First-principles data

r2SCAN with HSE06 band edges predicts that Zr on Sc's site in Sr6Sc2Al4O15 (C2) (in the growth that favours it most) has a formation energy ΔE_f with the Fermi level at the center of the bandgap of -1.10 eV. r²SCAN gives LaRhZnIn3 (Pmma) a width of the hyperbolic frequency range of 0.00 eV and a mean ε2 over 800–2500 nm (interband only, no Drude term) of 23. r²SCAN predicts that diffusion of interstitial nitrogen in fcc platinum has a barrier to long-range migration in three dimensions of 1.81 eV. r²SCAN gives Zr6MnP2 (P-62m) an average net Bader charge per Zr atom of 0.97 e, an average net Bader charge per Mn atom of -1.84 e and an average net Bader charge per P atom of -1.98 e. AM05 gives RbRhS2 (P-3m1) a hole effective mass (harmonic mean over directions) of 1.253 m_0. rev-vdW-DF2 predicts that t-selenium ((11-20) plane strained biaxially by +0.8%) has a cell volume per atom of 25.8 A^3/atom. As measured, unstrained Se (P3221) has a volume of 27.10 Å³/atom (diffraction). r²SCAN gives PdAlSi (F-43m) a CIE L* of 58, an a* of 31, a b* coordinate in CIELAB colour space of -11 and a chroma C* of 32. r2SCAN+rVV10 predicts that Bi2Se3 (C2/m) has an electron density-of-states effective mass of 0.36 m_0, a conduction-band effective DOS at 300 K of 5.4e+18 cm^-3, an energy separation to the next conduction band of 1.00 eV, a valence-band hole effective mass of 0.87 m_0, a hole DOS mass m_dh of 1.8 m_0 and a VB effective density of states at 300 K of 6.3e+19 cm^-3. When Bi2Se3 (R-3m) is measured, the hole mass is 0.125 m_e.